Simulation summary

Ta3TiSi8 (C222) / MACE-MPA-0 (machine-learned potential) / ω_max(Γ) of the simulation cell: 370.8 cm^-1 / alloy formation enthalpy from the Fddd parent compounds TiSi2 and TaSi2: 0.689 meV atom⁻¹
BiGaS3 (Ama2), electrons / HSE06 with spin–orbit coupling / thermopower S with 1e+18 carriers/cm³ at 300 K: -401 uV/K / thermopower S with 1e+19 carriers/cm³ at 300 K: -210 uV/K / thermopower S with 1e+20 carriers/cm³ at 300 K: -73 uV/K / thermopower S with 1e+21 carriers/cm³ at 300 K: -42 uV/K
β-vanadia, +3% uniaxial strain along [010] / HSE06+D3(BJ) / computed energy band gap: 2.7 eV; vs lab value: V2O5 (Pmmn): band gap = 2.17 eV (n-type, bulk oxide)
tetragonal TiGa3 (112) on 4H SiC (11-20) / r²SCAN+rVV10 (remark: this method failed a lab check: work of separation) / work of separation (WoS): 2.72 J m⁻²
tetragonal MnGa (110) on cubic BeS (110) / r²SCAN+rVV10 / smallest cross-interface atomic separation: 2.38 Å / interfacial dipole shift: -0.17 eV
C2H4F2O6Pb2S2 (C2/c) / r²SCAN+rVV10 / distance to the convex hull: 96 meV atom⁻¹ / cohesive energy of the solid: 4.35 eV per atom / ρ_calc: 4.98 g/cc / SOC-corrected formation energy: -1.198 eV per atom
Sc2CoSb (P21/m) / DFT-r2SCAN / V_zz at the Co nucleus: 6.20 ×10²¹ V/m² / modulus of the cobalt nuclear quadrupole coupling e²Qq/h: 63.0 MHz / highest NQR transition frequency for Co: 13.5 MHz / V_zz at the Sb nucleus: 8.63 ×10²¹ V/m² / electric field gradient asymmetry η at the antimony nucleus: 0.23
TiTa2Si2C5 (P3m1) / DFT-PBEsol / minimum optical phonon frequency ω_min at the Γ point (imaginary modes negative): 46.15 cm^-1
rhombohedral antimony tritelluride (R-3m), +2.4% shear strain between [11-20] and [1-100] / GW (G0W0@HSE06) / computed lowest direct band-gap energy E_dir: 0.314 eV
C16H10CuF6N2O2 (P-1) / r²SCAN+rVV10 / V_zz at the Cu nucleus: -6.71 ×10²¹ V/m² / electric field gradient asymmetry η at the copper nucleus: 0.46 / modulus of the copper nuclear quadrupole coupling e²Qq/h: 35.7 MHz / highest NQR transition frequency for Cu: 18.5 MHz
C20H14N6PdS4 (P-1) / r²SCAN+rVV10 / K/μ: 2.83 / longitudinal sound velocity v_L: 3.37 km s⁻¹ / transverse sound velocity: 1.65 km s⁻¹ / average sound velocity: 1.85 km s⁻¹ / characteristic Debye temperature Θ: 245 K / minimum lattice contribution to the thermal conductivity: 0.73 W/m·K
zinc(II) sulfide (P6_3mc) / DFT-r2SCAN / cell volume per atom: 20 Å³/atom; vs lab value: volume = 19.78 Å³/atom (16-layer polytype, diffraction)